Simulation summary

Within HSE06 + spin-orbit coupling, trigonal Ba$_3$Mg$_2$Cu$_2$P$_4$ (space group P$\bar{3}$m1, trigonal) is found to have an intrinsic carrier density at 600 K of 8.3e+16 cm⁻³ and an intrinsic carrier density at 900 K of 1.5e+18 cm⁻³.

Within r²SCAN+U shifted to the HSE06 gap, monoclinic CaCo$_3$(P$_2$O$_7$)$_2$ (space group P2$_1$/c, monoclinic) is found to have a RI at 589 nm (along b) of 1.71, a n(589 nm) at 35° from the a axis of 1.71 and a principal refractive index at 589 nm (axis inclined 13° to c) of 1.73.

LiYbNb2O6F (space group I-4m2) was studied in DFT-HSE06, where its calculated smallest direct gap equals 0.22 eV.

Within r²SCAN+U, monoclinic BaCa$_2$CoF$_8$ (space group P2/m, monoclinic) is found to have an electron density-of-states effective mass of 28 m0, an effective density of states at the conduction band edge at 300 K of 3.8e+21 cm⁻³, a separation between the lowest conduction band and the next one of the same spin of 0.51 eV, a hole effective mass m$_p$* of 37 m0, a valence-band density-of-states effective mass of 19 m0 and a hole effective density of states (Nv) at 300 K of 2e+21 cm⁻³.

Within r²SCAN+U, at the ground state's structure, LaLuO3 (space group Pnma) (site: Lu) is found to have a Ce(III) 5d level depth below E$_C$ (est.) of 0.79 eV.

Within DFT-r2SCAN, orthorhombic MgCoZn (space group Imma, orthorhombic) is found to have an average QTAIM charge of Mg of 1.56 e, an average QTAIM charge of Co of -0.95 e and an average QTAIM charge of Zn of -0.61 e.

Ca4(CN2)N2 (space group Pnma) (at 300 K) was studied in DFT-r2SCAN, where its force from third-order IFCs as % of that from second-order IFCs at classical thermal displacements equals 17.

orthorhombic SmGaSb$_2$ (space group C222$_1$, orthorhombic) was studied in r²SCAN+rVV10, where its shear elastic modulus equals 40.3 GPa, its tensile modulus equals 101 GPa, its Poisson's ratio equals 0.26, its volumetric mass density equals 7.46 g/cm^3, its K equals 68.7 GPa and its universal elastic anisotropy index equals 0.38. When SmGaSb2 (C2221) is measured, the density is 7.467 g/cm³ (orthorhombic, single crystal, calculated from lattice parameters, X-ray).

Within r²SCAN+rVV10, orthorhombic BaRhBi$_2$ (space group Cmcm, orthorhombic) is found to have a Fermi-level DOS including spin-orbit effects of 0.51 per eV per atom.

monoclinic PtCuAl$_3$ (space group P2$_1$/m, monoclinic) was studied in DFT-r2SCAN, where its hyperbolic spectral bandwidth Δ(ħω) equals 0.00 eV and its average interband ε₂ between 800 and 2500 nm equals 34.

Within DFT-r2SCAN, orthorhombic Se (space group C222$_1$, orthorhombic) is found to have a powder SHG coefficient of 33.7 pm/V, a d$_{max}$ for E(2ω) ∥ E(ω) of 46.1 pm/V and a Miller coefficient of 0.103 pm/V.

trigonal CdO (space group P3m1, trigonal) was studied in DFT-PBEsol, where its V/N equals 16.1 Å3/atom. Measurements on CdO (Fm-3m) find a volume of 12.95 Å³/atom (diffraction).

Within r²SCAN+rVV10, hexagonal YRe$_2$ (space group P6$_3$/mmc, hexagonal) is found to have a volumetric mass density of 13.86 g/cm^3, a decomposition energy (negative if stable) of -165 meV atom⁻¹, an atomization energy per atom of 6.99 eV atom⁻¹ and a density of states at the Fermi level of 0.71 per eV per atom.

Electrons in the conduction band of cubic Ba$_2$TbSbO$_6$ (space group Fm$\bar{3}$m, cubic) was studied in DFT-HSE06, where its (PF/τ)_max (300 K) equals 6.1 ×10¹⁰ W/(m K² s), its (PF/τ)_max (600 K) equals 23 ×10¹⁰ W/(m K² s) and its (PF/τ)_max (900 K) equals 45 ×10¹⁰ W/(m K² s).

Within DFT-r2SCAN, orthorhombic Ca$_3$AlP$_3$ (space group Cmce, orthorhombic) (for T = 600 K) is found to have a lattice thermal conductivity along the a axis within a single 100 nm grain of 1.3 W/mK, a κ$_L$ along b in a single 100 nm grain of 1.3 W/mK and a phonon thermal conductivity in the c direction inside one 100 nm grain of 1.4 W/mK.

hexagonal FrCdAs (space group P$\bar{6}$m2, hexagonal) was studied in DFT-PBEsol, where its V/N equals 34.9 Å3/atom.